DFT results

HSE06 hybrid DFT predicts that a (11-20)-oriented surface of InGaP$_{2}$ (R-3m) (9.9 Å thick film) has a calculated band gap of 1.20 eV. When bulk InGaP2 (phase not stated) is measured, the band gap is 1.86 eV (lattice-matched to GaAs; varies with ordering).

r2SCAN meta-GGA gives AuZn$_{2}$ (Cmcm) a bandgap calculated with spin–orbit coupling (SOC) of 0.00 eV.

r2SCAN+rVV10 predicts that Ca$_{2}$P$_{2}$Se$_{6}$ (R-3) (at 600 kelvin) has a wavenumber below which vibrational modes carry 50% of the heat current of 36 1/cm and a wavenumber below which vibrational modes carry 90% of the heat current of 98 1/cm.

PBEsol+D3(BJ) gives GaAl2N3 (Imm2) (at 3 GPa) a calculated band gap of 3.21 eV. Measurements on GaAl2N3 (alloy, P63mc) find a band gap of 4.87 eV (film, optical transmittance and reflectance).